crystal	symmetry	case	method	result	experiment
chalcopyrite CdSiAs₂	-	-	PBEsol	mean linear expansion coefficient α at room temperature 4.606 ppm/K; thermodynamic Grüneisen parameter γ_th at room temperature 0.584; isobaric heat capacity C_p at room temperature 91.24 J/(mol K); entropy at 298.15 K 135.68 J/(mol K)	standard entropy = 150.8 J/(mol K)
SnAl₇Pt₄	P4̄3m	-	PET-OMAD-S (machine-learned potential)	mean linear expansion coefficient α at room temperature 11.19 ppm/K; thermodynamic Grüneisen parameter γ_th at room temperature 1.941; isobaric heat capacity C_p at room temperature 280.4 J/(mol K); entropy at 298.15 K 369.0 J/(mol K)	-
zinc-blende SiGe	F-43m	at 1.5 GPa	PBEsol	mean linear expansion coefficient α at room temperature 3.513 ppm/K; thermodynamic Grüneisen parameter γ_th at room temperature 0.543; isobaric heat capacity C_p at room temperature 42.92 J/(mol K); entropy at 298.15 K 50.84 J/(mol K)	-
B1 InN	-	-	r²SCAN	mean linear expansion coefficient α at room temperature 10.19 ppm/K; thermodynamic Grüneisen parameter γ_th at room temperature 2.067; isobaric heat capacity C_p at room temperature 42.76 J/(mol K); entropy at 298.15 K 46.70 J/(mol K)	InN (hexagonal, P63mc): standard entropy = 43.5 J/(mol K) (298 K); InN (wurtzite, P63mc): linear thermal expansion coefficient = 3.8 10⁻⁶/K (298 K), heat capacity = 41.8 J/(mol K) (300 K)
delafossite AlCuO₂	R3̄m	-	PET-OMAD-S (machine-learned potential)	mean linear expansion coefficient α at room temperature 6.533 ppm/K; thermodynamic Grüneisen parameter γ_th at room temperature 1.126; isobaric heat capacity C_p at room temperature 71.92 J/(mol K); entropy at 298.15 K 67.88 J/(mol K)	linear thermal expansion coefficient = 4.1 10⁻⁶/K (delafossite, along c), standard entropy = 16 cal/(mol K) (298 K)
cubic GaSb	-	-	PBEsol	mean linear expansion coefficient α at room temperature 6.431 ppm/K; thermodynamic Grüneisen parameter γ_th at room temperature 0.725; isobaric heat capacity C_p at room temperature 47.78 J/(mol K); entropy at 298.15 K 77.32 J/(mol K)	linear thermal expansion coefficient = 6.02 10⁻⁶/K (zincblende, 300 K), Grüneisen parameter = 0.75 (high-temperature value, thermal expansion), heat capacity = 49.379 J/(mol K), standard entropy = 18.18 cal/(mol K) (298.15 K)
Mg₂SiGeO₆	R3	-	PET-OMAD-S (machine-learned potential)	mean linear expansion coefficient α at room temperature 7.124 ppm/K; in-plane (⊥ c) coefficient of linear thermal expansion at room temperature 6.977 ppm/K; linear thermal expansion coefficient parallel to the c axis at room temperature 7.419 ppm/K; thermodynamic Grüneisen parameter γ_th at room temperature 1.274; isobaric heat capacity C_p at room temperature 172.0 J/(mol K); entropy at 298.15 K 127.6 J/(mol K)	-
SnMg₂GeAs₄	I4̄	-	PBEsol	mean linear expansion coefficient α at room temperature 3.656 ppm/K; thermodynamic Grüneisen parameter γ_th at room temperature 0.401; isobaric heat capacity C_p at room temperature 185.92 J/(mol K); entropy at 298.15 K 276.72 J/(mol K)	-
wolframite-type NbScO₄	-	-	PBEsol	mean linear expansion coefficient α at room temperature 3.814 ppm/K; thermodynamic Grüneisen parameter γ_th at room temperature 0.723; isobaric heat capacity C_p at room temperature 113.34 J/(mol K); entropy at 298.15 K 104.40 J/(mol K)	-
chalcopyrite AgInS2	I-42d	-	PBEsol	mean linear expansion coefficient α at room temperature 2.919 ppm/K; thermodynamic Grüneisen parameter γ_th at room temperature 0.344; isobaric heat capacity C_p at room temperature 92.56 J/(mol K); entropy at 298.15 K 150.44 J/(mol K)	-
rocksalt GaN	Fm3̄m	-	r²SCAN	mean linear expansion coefficient α at room temperature 11.66 ppm/K; thermodynamic Grüneisen parameter γ_th at room temperature 2.459; isobaric heat capacity C_p at room temperature 40.48 J/(mol K); entropy at 298.15 K 38.36 J/(mol K)	GaN (P63mc): heat capacity = 35.16 J/(mol K) (300 K, handbook value), standard entropy = 36.5 J/(mol K) (powder, 298 K, heat-capacity calorimetry); GaN (hexagonal, P63mc): linear thermal expansion coefficient = 5.59 10⁻⁶/K (used for in-plane mismatch)
MgCrO4	Cmcm	-	r²SCAN	mean linear expansion coefficient α at room temperature 10.03 ppm/K; thermodynamic Grüneisen parameter γ_th at room temperature 0.841; isobaric heat capacity C_p at room temperature 106.32 J/(mol K); entropy at 298.15 K 101.10 J/(mol K)	-
GaB₃N₄	Cm	-	r²SCAN	mean linear expansion coefficient α at room temperature 3.765 ppm/K; thermodynamic Grüneisen parameter γ_th at room temperature 1.269; isobaric heat capacity C_p at room temperature 93.20 J/(mol K); entropy at 298.15 K 56.272 J/(mol K)	-
chalcopyrite MgGeAs₂	-	-	r²SCAN	mean linear expansion coefficient α at room temperature 4.940 ppm/K; thermodynamic Grüneisen parameter γ_th at room temperature 0.573; isobaric heat capacity C_p at room temperature 92.12 J/(mol K); entropy at 298.15 K 127.64 J/(mol K)	-
OsRe	Pmma	-	r²SCAN	mean linear expansion coefficient α at room temperature 4.985 ppm/K; thermodynamic Grüneisen parameter γ_th at room temperature 2.235; isobaric heat capacity C_p at room temperature 48.94 J/(mol K); entropy at 298.15 K 67.64 J/(mol K)	-
rocksalt RbCl	Fm3̄m	-	PET-OMAD-S (machine-learned potential)	mean linear expansion coefficient α at room temperature 37.81 ppm/K; thermodynamic Grüneisen parameter γ_th at room temperature 1.581; isobaric heat capacity C_p at room temperature 51.66 J/(mol K); entropy at 298.15 K 95.96 J/(mol K)	linear thermal expansion coefficient = 36 10⁻⁶/K (300 K), Grüneisen parameter = 1.549 (rock salt, 300 K), heat capacity = 52.3 J/(mol K) (298.15 K), standard entropy = 95.9 J/(mol K) (298.15 K, evaluated compilation)
PtSi2	Fm-3m	-	r²SCAN	mean linear expansion coefficient α at room temperature 8.344 ppm/K; thermodynamic Grüneisen parameter γ_th at room temperature 1.828; isobaric heat capacity C_p at room temperature 67.65 J/(mol K); entropy at 298.15 K 79.71 J/(mol K)	-
BaSrAlTaO6	F-43m	-	PET-OMAD-S (machine-learned potential)	mean linear expansion coefficient α at room temperature 8.657 ppm/K; thermodynamic Grüneisen parameter γ_th at room temperature 1.663; isobaric heat capacity C_p at room temperature 200.0 J/(mol K); entropy at 298.15 K 210.8 J/(mol K)	-
Nb₂AsP	Pc	-	PET-OMAD-S (machine-learned potential)	mean linear expansion coefficient α at room temperature 7.219 ppm/K; thermodynamic Grüneisen parameter γ_th at room temperature 1.572; isobaric heat capacity C_p at room temperature 90.52 J/(mol K); entropy at 298.15 K 103.32 J/(mol K)	-
Zr₃Mg₂SrN₆	C2/m	-	PET-OMAD-S (machine-learned potential)	mean linear expansion coefficient α at room temperature 12.47 ppm/K; thermodynamic Grüneisen parameter γ_th at room temperature 2.316; isobaric heat capacity C_p at room temperature 246.8 J/(mol K); entropy at 298.15 K 242.5 J/(mol K)	-
AlRu₄Ge₃	Im3̄m	-	PBEsol	mean linear expansion coefficient α at room temperature 9.965 ppm/K; thermodynamic Grüneisen parameter γ_th at room temperature 2.455; isobaric heat capacity C_p at room temperature 190.32 J/(mol K); entropy at 298.15 K 236.24 J/(mol K)	-
Al₃RhPd₂	P3̄m1	-	PBEsol	mean linear expansion coefficient α at room temperature 11.98 ppm/K; thermodynamic Grüneisen parameter γ_th at room temperature 2.363; isobaric heat capacity C_p at room temperature 142.86 J/(mol K); entropy at 298.15 K 188.40 J/(mol K)	-
B2 CuPd	-	-	PET-OMAD-S (machine-learned potential)	mean linear expansion coefficient α at room temperature 14.09 ppm/K; thermodynamic Grüneisen parameter γ_th at room temperature 2.345; isobaric heat capacity C_p at room temperature 48.76 J/(mol K); entropy at 298.15 K 69.38 J/(mol K)	-
InAlN₂	P4̄m2	-	PET-OMAD-S (machine-learned potential)	mean linear expansion coefficient α at room temperature 3.034 ppm/K; thermodynamic Grüneisen parameter γ_th at room temperature 0.645; isobaric heat capacity C_p at room temperature 70.92 J/(mol K); entropy at 298.15 K 67.40 J/(mol K)	-
cubic Pt₃Zr	-	-	PBEsol	mean linear expansion coefficient α at room temperature 7.896 ppm/K; thermodynamic Grüneisen parameter γ_th at room temperature 2.377; isobaric heat capacity C_p at room temperature 98.00 J/(mol K); entropy at 298.15 K 148.84 J/(mol K)	-
Cu2InGaSe4	I-4	-	r²SCAN	mean linear expansion coefficient α at room temperature 8.764 ppm/K; thermodynamic Grüneisen parameter γ_th at room temperature 1.008; isobaric heat capacity C_p at room temperature 191.68 J/(mol K); entropy at 298.15 K 304.00 J/(mol K)	-
WVN₂	P6̄2m	-	PBEsol	mean linear expansion coefficient α at room temperature 4.734 ppm/K; thermodynamic Grüneisen parameter γ_th at room temperature 1.671; isobaric heat capacity C_p at room temperature 73.80 J/(mol K); entropy at 298.15 K 59.84 J/(mol K)	-
Hf2SiGeO8	I-4m2	-	r²SCAN	mean linear expansion coefficient α at room temperature 2.824 ppm/K; thermodynamic Grüneisen parameter γ_th at room temperature 0.758; isobaric heat capacity C_p at room temperature 208.6 J/(mol K); entropy at 298.15 K 196.7 J/(mol K)	-
ZrHf₃C₄	Pm3̄m	-	PBEsol	mean linear expansion coefficient α at room temperature 5.372 ppm/K; thermodynamic Grüneisen parameter γ_th at room temperature 1.597; isobaric heat capacity C_p at room temperature 151.52 J/(mol K); entropy at 298.15 K 149.20 J/(mol K)	-
Cu	Fm3̄m	-	PBEsol	mean linear expansion coefficient α at room temperature 14.08 ppm/K; thermodynamic Grüneisen parameter γ_th at room temperature 2.010; isobaric heat capacity C_p at room temperature 24.25 J/(mol K); entropy at 298.15 K 31.43 J/(mol K)	linear thermal expansion coefficient = 17 10⁻⁶/K (mean value), Grüneisen parameter = 2.04 (at normal volume (V/V0 = 1)), heat capacity = 24.4 J/(mol K) (297 K, commercially pure), standard entropy = 33.3 J/(mol K) (from free-energy function at 298.15 K)
Cu3Au-type SnNi₃	-	-	PET-OMAD-S (machine-learned potential)	mean linear expansion coefficient α at room temperature 11.29 ppm/K; thermodynamic Grüneisen parameter γ_th at room temperature 1.881; isobaric heat capacity C_p at room temperature 95.44 J/(mol K); entropy at 298.15 K 123.68 J/(mol K)	SnNi3 (β'): standard entropy = 131.4 J/(mol K) (298 K); SnNi3 (β): heat capacity = 99.6 J/(mol K) (298.15 K)
A15 PtMo₃	-	-	r²SCAN	mean linear expansion coefficient α at room temperature 7.193 ppm/K; thermodynamic Grüneisen parameter γ_th at room temperature 2.361; isobaric heat capacity C_p at room temperature 98.80 J/(mol K); entropy at 298.15 K 140.08 J/(mol K)	-